At the DFT-PBEsol level, wurtzite silicon carbide (biaxially strained by -0.75% in the (10$\bar{1}$0) plane) shows a calculated electronic band gap of 2.09 eV. As measured, unstrained SiC (2H, P63mc) has a band gap of 3.2 eV.
At the DFT-HSE06 level, Cs2AgPdI5 [P4/mmm] shows a calculated electronic band gap of 0.62 eV.
According to PBE+D3, CdS (cadmium sulphide) [Cmc2$_{1}$] has a calculated electronic band gap of 1.22 eV. As measured, CdS (P63mc) has a band gap of 2.5 eV (298 K).
At the GW (G0W0 from PBE) level, ZnO (zinc oxide) [F$\bar{4}$3m] (biaxially strained by -1% in the (001) plane) shows a calculated electronic band gap of 1.80 eV. Experiment gives unstrained ZnO (zinc blende, F-43m) a band gap of 3.27 eV.
At the HSE06@PBE level, ZrHfGe$_{2}$O$_{8}$ [Pmm2] shows a calculated electronic band gap of 2.41 eV.
At the LAK level, L12 InPt$_{3}$ shows a calculated electronic band gap of 0.00 eV. As measured, it has a band gap of 0 eV (Cu3Au type, a metal, no gap).
At the DFT-HSE06 level, sphalerite-type cadmium telluride shows a calculated electronic band gap of 1.57 eV. Experimentally, CdTe (F-43m) has a band gap of 1.45 eV (bulk).
According to HSE06@PBE, a sheet of 3R-WS2 [R3m] (1 layer) has a calculated electronic band gap of 2.37 eV. In the lab, WS2 (R3m) shows an optical gap of 1.95 eV (film, 1 layer, 295 K, micro-photoluminescence peak).